DFT results

| Formula | Space group | System | Functional | Remark | Result | measured |
|---|---|---|---|---|---|---|
| rhombohedral K2 O9 Si3 Ti1 | R3 | - | DFT-r2SCAN | - | powder d_eff 1.20 pm/V; d_max for E(2ω) ∥ E(ω) 1.78 pm/V; Miller's delta 0.204 pm/V | - |
| orthorhombic B1 La1 Se3 | Pna2₁ | - | DFT-r2SCAN | signs depend on the cell's orientation | piezoelectric constant e15 -0.29 C/m²; piezoelectric constant e24 -0.12 C/m²; piezoelectric constant e31 -0.17 C/m²; piezoelectric constant e32 -0.16 C/m²; piezoelectric constant e33 0.06 C/m² | - |
| monoclinic As1 Ir1 La4 Se2 | P2/m | - | r²SCAN+rVV10 | - | CIELAB lightness L* 65; CIE a* -2; b* -4; chroma in the CIE L*a*b* colour space 5 | - |
| triclinic C₁₂H₁₄N₄S₂ | P-1 | - | r²SCAN+rVV10 | - | average Bader charge of C 0.34 e; average Bader charge of H 0.06 e; average Bader charge of N -1.28 e; average Bader charge of S 0.10 e | - |
| monoclinic Mn3 O16 Te2 Ti3 | Cm | - | r²SCAN+U | - | b-axis hole effective mass 3.4 mₑ; m_h* along a 4.5 mₑ | - |
| m-zirconium dioxide | - | Hf-O pair (Hf_Zr–Oᵢ) | PBE0 | - | trap level E_t − E_v (2+/0) 1.37 eV; trap level E_t − E_v (0/2-) 2.85 eV | - |
| orthorhombic C₃H₇NO₂Se | P2₁2₁2₁ | - | DFT (LDA) | doubtful: it includes the strain energy of another functional's geometry | heat of formation -0.56 eV atom⁻¹ | - |
| tetragonal Ni1 O4 Sb1 | I4₁md | - | r²SCAN+U | - | wavelength of the dip in reflectivity 510 nm; reflectance at the dip minimum 7 % | - |
| tetragonal Ru1 Ti4 Zn3 | P4/mmm | - | DFT-r2SCAN | - | calculated band-gap energy 0.00 eV | - |
| Ca2Hf7O16 | R-3 | temperature: 300, grain: 20 | Boltzmann equation in PET-MAD, on a structure that the potential relaxed and DFT didn't | - | orientationally averaged lattice thermal conductivity κ_lat with grain-boundary scattering (d = 20 nm, T = 300 K, ML potential, BTE) 2.31 W/(m·K) | - |
| monoclinic As2 Ga1 In1 O8 | C2 | - | DFT-r2SCAN | - | orientationally averaged electronic relative permittivity ε_r,∞ 2.867; n_∞ (orientational average) 1.693 | - |
| YSc(AsO4)2 | I-4m2 | - | GW (G0W0 from r²SCAN) | - | calculated lowest direct bandgap 6.96 eV; spectral weight of the quasiparticle peak at the VBM 0.78; QP renormalization factor Z_CBM 0.82; calculated band gap including spin-orbit coupling 6.96 eV; calculated direct gap E_g,dir with spin-orbit coupling included 6.96 eV | - |
| monoclinic Al1 As1 Se4 | C2/c | - | r²SCAN+rVV10 | - | electric field gradient V_zz at Al 0.65 ×10²¹ V/m²; EFG asymmetry (Al) 0.97; absolute value of the nuclear quadrupole coupling constant of aluminum 2.32 MHz; highest Al NQR frequency 0.616 MHz; electric field gradient V_zz at As 1.29 ×10²¹ V/m²; EFG asymmetry (As) 0.40 | - |
| wolframite-type scandium tantalate | P2/c | Hf substitutional on Ta (Hf_Ta), 1 in 4 | DFT-PBEsol | - | total spin moment m_s of the cell 0.996 μ_B; maximum local spin moment 0.115 μ_B | - |
| orthorhombic B1 Br6 P1 | Pnma | - | r²SCAN with spin–orbit coupling | - | valence-band spin splitting 0.00 meV; k-linear spin-splitting coefficient of the valence band 0.00 eV Å; spin splitting Δ_CB 0.00 meV; conduction-band spin-splitting coefficient α 0.00 eV Å | - |
| Sc4PdCu2Ag | R-3m | - | DFT-r2SCAN | - | worst-axis resistivity scaling figure of merit ρ_0 × λ 11.1 ×10⁻¹⁶ Ω m² | - |
| rhombohedral Ca1 S1 Se1 Y1 | R3m | +2.4% shear strain between [0001] and [1-100] | DFT (LDA) | - | average DOS within approximately ±0.2 eV of the Fermi level 0.335 states/eV per atom; average electron speed at the Fermi level 6.499 10⁵ m/s; elastic strain energy 2.790 meV/atom; shear stress component 1.713 GPa | - |
| monoclinic Ni2 Sc2 Te5 | Cm | - | r²SCAN+rVV10 | - | ρ 6.35 g/cc; formation energy with respect to competing phases 66 meV/atom; E_coh per atom 4.25 eV atom⁻¹; D(E_F) 0.31 per eV per atom | - |
| skutterudite Rh₂Ge₃Se₃ | - | temperature: 600, carriers: holes, doping: 19 | AMSET, without screening, in r²SCAN with spin-orbit coupling | - | μ_p at 600 K from AMSET 175 cm²/(V s); S (AMSET, p = 10¹⁹ cm⁻³, T = 600 K) 208 uV/K; AMSET power factor S²σ at optimal hole doping at 600 K 10.5 μW/(cm K²) | - |
| ZnAl3O5 | P21/c | - | DFT-r2SCAN | - | ρ 4.55 g/cc; formation energy with respect to competing phases 60 meV/atom; E_coh per atom 5.84 eV atom⁻¹ | - |
| tetragonal Au1 Pt2 Zn2 | P4/mbm | - | DFT-r2SCAN | - | average Bader charge of Pt -0.63 e; average Bader charge of Au -0.10 e; average Bader charge of Zn 0.68 e | - |
| orthorhombic Ba1 Ga2 Pd5 | Immm | - | DFT-r2SCAN | - | second-order elastic constant C11 137 GPa; second-order elastic constant C12 73.8 GPa; second-order elastic constant C13 71.5 GPa; second-order elastic constant C22 181 GPa; second-order elastic constant C23 76.2 GPa; second-order elastic constant C33 145 GPa | - |
| LiAl5S8 | F-43m | - | r²SCAN shifted to the HSE06 gap | - | direct absorption onset at α = 10 μm⁻¹ 5.02 eV; direct-transition absorption coefficient α(589 nm) 0.00 per μm; ideal solar conversion efficiency of a 0.5 micron thick PV cell without phonon-assisted absorption 0.7 % | - |
| pyrite-type platinum dibismuthide | Pa-3 | - | DFT (LDA) | - | V/N 24.6 Å³/atom | volume = 25.09 Å³/atom (diffraction) |